## TlNi3O6 (C2/m)
PBEsol results
atomic volume: 13.0 Å³ per atom

## Rh4Pt (I4/m)
PBEsol results
atomic volume: 13.8 Å³ per atom

## C₁₄H₁₂ClN₃OS (P1̄)
r2SCAN+rVV10 results
atomic volume: 10.0 Å³ per atom

## Ce₂Se₂BrCl (P4̄m2), -1% uniaxial strain along [001]
PBEsol results
atomic volume: 24.1 Å³ per atom

## NaTbO2 (R-3m)
HSE06 results
atomic volume: 14.2 Å³ per atom

## SnHfO₃ (P2₁/m)
r2SCAN results
atomic volume: 14.4 Å³ per atom

## NbGa₂ (Pnma)
r2SCAN results
atomic volume: 16.1 Å³ per atom

## MnWO4 (P2/c)
r2SCAN+U results
atomic volume: 11.6 Å³ per atom
experiment: volume = 11.58 Å³/atom (diffraction)

## Ti₁₁Ir₄Zn₉ (Cmmm)
r2SCAN results
atomic volume: 15.6 Å³ per atom

## CeNiCd (P6̄2m)
HSE06 results
atomic volume: 20.1 Å³ per atom

## Co₂Mn₃O₈ (Pmn2₁)
HSE06 results
atomic volume: 10.1 Å³ per atom
experiment: volume = 10.16 Å³/atom (diffraction)

## CsCl-type ScMg
r2SCAN results
atomic volume: 23.2 Å³ per atom

## Li2GaScO4 (I-4)
PBEsol results
atomic volume: 11.5 Å³ per atom

## LuPt3Ge (P4mm)
r2SCAN+rVV10 results
atomic volume: 18.4 Å³ per atom

## α-tetrathiafulvalene (C₆H₄S₄) (P2₁/c), at 0.5 GPa
rVV10 results
atomic volume: 13.2 Å³ per atom
experiment: C6H4S4 (P21/c) at ambient pressure: volume = 13.85 Å³/atom (98 K, diffraction)

## KPbNpCl₆ (P3̄1c)
r2SCAN+U results
atomic volume: 34.4 Å³ per atom